Computed values

[DFT-r2SCAN] orthorhombic MgSn (Amm2, #38): width of hyperbolic range = 0.00 eV, mean interband ε2 from 800 to 2500 nm = 57
[DFT-r2SCAN] monoclinic Sr4PbO5 (C2/m, #12): volume = 17.3 Å³/atom
[r2SCAN+rVV10] Sr2La4Sb3O2 (I4/mmm): electrons per atom (filled shells, Sb 5p) = 4.1, band centre from the Fermi level (filled shells, Sb 5p) = -2.53 eV, electrons per atom (filled shells, O 2p) = 4.8, band centre from the Fermi level (filled shells, O 2p) = -4.97 eV
[r2SCAN+rVV10 with HSE06 band edges] NaBr(100)/TlBiS2(10-14) stack: valence offset (film less substrate) = -2.30 eV, conduction offset (film less substrate) = 2.65 eV
[DFT-r2SCAN] tetragonal Mg2NiRh5B2 (P4/mbm, #127): density = 8.58 g/cm³
[r2SCAN+rVV10 with HSE06 band edges] MgF2(100)/SnTe(100) stack: valence offset (film less substrate) = -7.27 eV, conduction offset (film less substrate) = 2.10 eV
[DFT (LDA)] Cd3S2Te (Imm2), (010) surface, 12.8 Å film (remark: doubtful: it includes the strain energy of another functional's geometry): surface energy = 0.51 J/m2
[DFT-r2SCAN] orthorhombic CaCo2GeC (Cmcm, #63): elastic constant (C44) = 62.1 GPa, elastic constant (C55) = 98.5 GPa, elastic constant (C66) = 72.1 GPa
[phonons at Γ and the response to a field (r2SCAN)] tetragonal Ag2GaBTe4 (I-4, #82): static permittivity, as AMSET was given it = 12.0, polar phonon's effective energy = 19 meV
[r2SCAN with HSE06 band edges] RhF3 (R-3c), S on F's site, in the growth that favours it most: formation energy with Fermi level in mid gap = 1.23 eV
[r2SCAN+rVV10] trigonal KPu2Cl6 (P-31m, #162): sizes of spin moments (with spin-orbit coupling, Pu) = 4.94 μB, net spin moment (with spin-orbit coupling) = 10.72 μB per formula unit
[r2SCAN+rVV10] rhombohedral K3Pr3US8 (R-3m, #166): volume = 29.5 Å³/atom
[DFT-HSE06] rhombohedral Ag2NpI6 (R3, #146): computed least direct gap = 1.64 eV
[r2SCAN+rVV10] monoclinic RbGaHfSe3 (P21/m, #11): volume = 27.9 Å³/atom
[DFT-r2SCAN] Ni3Pd3Si2B (P-62m): density = 8.91 g/cm³, energy above competing phases = 94 meV/atom, cohesive energy = 5.09 eV/atom, states at Fermi level = 0.41 per eV per atom
[r2SCAN+rVV10] HoRh(110) on cubic ZnS(110): shortest distance across = 2.39 Å, interface dipole = -0.756 eV
[DFT-r2SCAN] tetragonal Ti3Pd5 (P4/mmm, #123): interband ε2 (0.5 eV) = 76, interband ε2 (0.75 eV) = 28, interband ε2 (1 eV) = 16, interband ε2 (1.25 eV) = 15, interband ε2 (1.5 eV) = 12, interband ε2 (2 eV) = 18
[r2SCAN+rVV10] orthorhombic MgCd2Se2S (Cmc21, #36) (remark: without LO-TO splitting): highest zone-center phonon = 352 cm-1
[DFT-r2SCAN] alpha-BiB3O6 (C2, #5): gap slope with pressure = -61.3 meV/GPa, computed gap slope with log volume = 1.75 eV, hydrostatic bulk modulus = 28.6 GPa [expt.: bulk modulus 38 GPa (high-pressure powder XRD)]
[DFT-r2SCAN] tetragonal Sr2Cu3O4Br2 (I4/mmm, #139), temperature: 600 K: lattice thermal conductivity within one 100 nm grain (a) = 2.2 W/(m K), lattice thermal conductivity within one 100 nm grain (b) = 2.2 W/(m K), lattice thermal conductivity within one 100 nm grain (c) = 0.53 W/(m K)
[DD-RSH-CAM] RbSmO2 (R-3m), Zr on Sm's site (remark: further charges may be stable; 4f levels left out): transition level above valence band (+1/0) = 6.26 eV, transition level below conduction band (+1/0) = 0.26 eV
[DFT-r2SCAN] monoclinic NdY3S6 (P21/m, #11) (remark: without LO-TO splitting): highest zone-center phonon = 349 cm-1
[DFT-HSE06] monoclinic Sc6Se2S3 (C2/m, #12): computed band gap = 0.00 eV
[DFT-r2SCAN] CsRb3Na4Se2Te2 (I4mm) (remark: doubtful): hole mass (harmonic mean over directions) = 1.123 m_e